{"formula": "Sb in place of Si at the interface of WSi2(110) on Si(001)", "case": "1.12×10¹⁴ per cm²", "xc": "r²SCAN", "remark": "a nearly equal site gives another shift; an idealized interface; this method failed its lab check", "n-type SBH modulation by the interfacial dopant, relative to the undoped contact [eV]": -0.14}
{"formula": "CsBH₄", "sg": "F-43m", "xc": "r²SCAN", "remark": "without LO-TO splitting", "highest-frequency Γ mode without LO–TO splitting [cm⁻¹]": 2351, "experiment": "CsBH4 (Fm-3m): highest zone-centre phonon = 2287 cm⁻¹ (powder, 295 K, Raman)"}
{"formula": "KCoC₄O₄", "sg": "C2/c", "xc": "r²SCAN", "electron effective mass m_e* along the b direction [m_e]": 5.7, "m_e* at 3° from c [m_e]": 7.8}
{"formula": "YHf2Al4", "sg": "I4/mmm", "case": "-0.8% biaxial strain in the (001) plane", "xc": "LDA", "calculated bandgap energy [eV]": 0.00}
{"formula": "Hg₂AsO₃", "sg": "P-31m", "xc": "r2SCAN+rVV10", "theoretical density [g/cm³]": 6.55, "ΔE vs. competing phases [meV atom⁻¹]": 100, "E_coh per atom [eV per atom]": 2.96}
{"formula": "Sr2Pt4Ga3Sb", "sg": "P-4m2", "xc": "r²SCAN", "Bader partial charge averaged over Sr sites [e]": 1.45, "Bader partial charge averaged over Pt sites [e]": -1.19, "Bader partial charge averaged over Ga sites [e]": 0.51, "Bader partial charge averaged over Sb sites [e]": 0.33}
{"formula": "KNaSb₂F₁₀", "sg": "P1", "xc": "derived from HSE06, and from the study of self-trapping (r2SCAN+rVV10, with the carrier's self-interaction removed), with any spin-orbit correction", "calculated conduction band minimum relative to the small hole polaron level, with any spin-orbit correction to E_g [eV]": 1.00}
{"formula": "CsAu", "sg": "Cmcm", "xc": "HSE06", "calculated bandgap energy [eV]": 0.36, "experiment": "CsAu (Pm-3m): optical gap = 2.6 eV (optical absorption)"}
{"formula": "InGa₃Se₄", "sg": "P6₃mc", "xc": "HSE06", "calculated bandgap energy [eV]": 1.55}
{"formula": "Bi₃Te₂Se₂", "sg": "C2/m", "xc": "r2SCAN+rVV10", "net magnetization [μ_B/atom]": 0.00}
{"formula": "Ni₂SbAs₃", "sg": "Pm", "xc": "r²SCAN", "ε′(633 nm)": 8.9, "ε_2 at 633 nm": 34}
{"formula": "MgIn₂Te₄", "sg": "I-4", "xc": "HSE06+SOC", "σ/τ (undoped, 900 K) [×10¹⁸ per Ω m s]": 8.7e-05}
{"formula": "Mg₄Pd₃", "sg": "R-3", "xc": "r²SCAN", "density of states at the Fermi level [per eV per atom]": 0.31}
{"formula": "C49-TiSi₂", "xc": "r²SCAN", "compression modulus [GPa]": 135, "experiment": "TiSi2 (Fddd): bulk modulus = 148.9 GPa (single crystal, Hill average of Nakamura's measured elastic constants)"}
{"formula": "amorphous ZnO-Ga₂O₃ (molar ratio 83:17)", "xc": "r²SCAN", "remark": "a learned potential made the glass", "DC dielectric constant": 12.241}
{"formula": "SrAl₂O₄", "sg": "C2", "case": "+1.5% biaxial strain in the (010) plane, other dimensions held", "xc": "DD-r2SCANH", "calculated minimum vertical band gap [eV]": 7.936, "experiment": "unstrained SrAl2O4 (P21): band gap = 6.5 eV"}
{"formula": "ZnGa₂SnN₄", "sg": "I-4", "xc": "GGA-PBEsol", "minimum optical phonon frequency ω_min at the Γ point (imaginary modes negative) [cm⁻¹]": 155.4}
{"formula": "SrYAgS₃", "sg": "P2₁/m", "xc": "r²SCAN", "average longitudinal optical (LO) phonon energy [meV]": 34}
{"formula": "Pd₂HfGe", "sg": "Cmcm", "xc": "r²SCAN", "ρλ product along the least favorable axis [×10⁻¹⁶ Ω m²]": 18.5}
{"formula": "NiSeO₂", "sg": "P1", "xc": "r2SCAN+U", "compression modulus [GPa]": 45}
{"formula": "Ca₆PdAu₅", "sg": "C2/m", "case": "Sr dopant on a Ca site (Sr_Ca) (next to 6 Au and 2 Pd), 1 in 18", "xc": "HSE06", "remark": "doubtful: it includes the strain energy of another functional's geometry", "energy of substitution [eV]": 0.22}
{"formula": "monolayer BiOI on HfTe2", "xc": "r2SCAN+rVV10 with HSE06 band edges", "remark": "this method failed a lab check: a barrier's change between two contacts, against spectra", "p-type Schottky barrier height [eV]": 2.01}
{"formula": "Cs₂RbI₃", "sg": "P-3m1", "xc": "r²SCAN", "calculated bandgap energy [eV]": 4.43}
{"formula": "Ru₂Al₃", "sg": "I4/mmm", "case": "(101) surface, terminated by Ru over Al", "xc": "r²SCAN", "shift of the outer Ru atoms toward the vacuum, relative to the slab midplane [Å]": -0.14}